- Cu2CoSnS4 (I-42m, Z = 2, X-ray powder diffraction): conventional cell volume (experimental) 314.1 Å³
- ErTiGe (P4/nmm, Z = 2, polycrystal, 295 K, powder X-ray diffraction): conventional cell volume (experimental) 121.9 Å³
- TaPt2 (Cmcm, 12 atoms per cell, diffraction): conventional cell volume (experimental) 190.7 Å³
- Nd2Te3 (Pnma, Z = 4, 153 K, diffraction): conventional cell volume (experimental) 634.5 Å³
- Cr2AlC (P63/mmc, 8 atoms per cell): conventional cell volume (experimental) 90.67 Å³
- Ag2O (Pn-3m, Z = 2): conventional cell volume (experimental) 107.9 Å³
- BaSb2 (P21/m, Z = 6, diffraction): conventional cell volume (experimental) 632.4 Å³
- SrHg2 (AlB2 type, P6/mmm, 3 atoms per cell): conventional cell volume (experimental) 81.4 Å³